First-principles data

Q: What does r²SCAN give for the CaHgBr₂(112̄0) surface (R3̄m) (t_film = 6.2 Å)?
A: The surface ionisation energy is 5.64 eV.

Task: estimate the r²SCAN result for La₃Pd₈Ga₃ (C2/m).
Answer: imaginary part of the interband dielectric function at 3 eV 14 and imaginary part of the interband dielectric function at 5 eV 6.8

Q: What does HSE06 give for CuZnSc2GaO6 (P2/m)?
A: The calculated energy band gap is 2.97 eV.

Q: What does r2SCAN+U shifted to the HSE06 gap give for Mg₅FeO₆ (C2/m)?
A: The threshold energy for direct absorption of 1 per micrometer is 4.80 eV, the calculated optical absorption onset relative to E_g is 1.12 eV, the threshold energy for direct absorption of 10 per micrometer is 5.90 eV, the linear absorption coefficient (direct transitions, 589 nm) is 0.00 per μm and the ideal solar conversion efficiency of a 0.5 micron thick PV cell without phonon-assisted absorption is 0.1 %.

Task: estimate the a model fitted to full electron-phonon transport (PBEsol, on bands fitted to HSE06's) result for Sr₃CaO₄ (Pm3̄m).
Answer: maximum n-type power factor (direction-averaged, from a model fitted to full matrix elements) 4.1 μW/(cm K²)

Task: estimate the r2SCAN+rVV10 result for MgHg₄Se₅ (I4̄m2).
Answer: dω_max/dP 6.3 cm-1/GPa, mode gamma of the highest-energy phonon 1.14, minimum of −∂ln ω_i/∂ln V over modes with ω_i ≥ 50 cm-1 1.14 and K_0 53 GPa

Task: estimate the r²SCAN result for Hf₃Mo₂Ag (P4/mmm).
Answer: d_NN(Hf–Mo) 2.80 Å and d_NN(Hf–Ag) 3.00 Å

Task: estimate the HSE06 result for Y₂Zr₂O₇ (C2/m).
Answer: calculated energy band gap 5.98 eV

Q: What does r²SCAN give for Na₂BeSiO₄ (P2₁/c)?
A: The static dielectric constant ε_0 is 6.5.

Q: What does r2SCAN+U+rVV10 give for K2MnSnI6 (R-3)?
A: The m_e* is 0.64 m_e.

Q: What does HSE06 give for the Sc₄Ru₃Fe(100) surface (I4/mmm) (t_film = 11.2 Å)?
A: The electronic density of states near the Fermi level (within about 0.2 eV) is 0.384 states/eV per atom and the largest single-site spin moment (m_max) is 3.381 Bohr magnetons.

Q: What does r²SCAN give for ZnCr₅Se₈ (F4̄3m)?
A: The Zn 3d PDOS at E_F (states/eV/Zn atom) is 0.008, the Cr 3d PDOS at E_F (states/eV/Cr atom) is 0.62 and the Se 4p PDOS at E_F (states/eV/Se atom) is 0.27.

Task: estimate the HSE06 result for SrMgCoF₆ (P3̄1c).
Answer: high-frequency relative permittivity 2.03, n 1.43, optical birefringence 0.014, below-bandgap Fresnel reflectance 0.031 and electronic polarisability 7.70 Å³ per formula unit

Q: What does r2SCAN+rVV10 give for KAuCl₄ (P2₁/c)?
A: The energy above hull (E_hull) is 0.0 meV atom⁻¹, the cohesive energy per atom is 2.83 eV per atom, the calculated density is 3.88 g/cm³ and the E_form (SOC) is -1.175 eV per atom.
As measured, it has a density of 3.75 g/cm³ (monoclinic) and a formation enthalpy of -609 kJ/mol, or -1.052 eV/atom (isoperibol solution calorimetry).

Q: What does PBEsol give for Cu₂AlGaO₄ (P6̄m2) (superlattice with 2/2 periodicity) (remark: doubtful: two programs disagree under PBEsol)?
A: The hole effective mass (harmonic mean over directions) is 1.717 m_e.

Q: What does HSE06 give for VIn₃O₆ (R3) (AFM, alternating (101̄0) planes)?
A: The magnetic moment is 0.00 μ_B/atom.